Simulation summary

RbYS2 in R-3m
functional: DFT-PBEsol
volume per atom: 26.4 Å³ per atom
expt.: volume = 26.95 Å³/atom (302 K, diffraction)

Rb2CaSnPo4 in Cmc21
functional: r2SCAN+rVV10
volume per atom: 39.6 Å³ per atom

RuRhAgCu in F-43m
functional: MACE-MPA-0 (machine-learned potential)
volume per atom: 14.7 Å³ per atom

MnNiAs in P-62m
functional: r2SCAN+rVV10
volume per atom: 13.5 Å³ per atom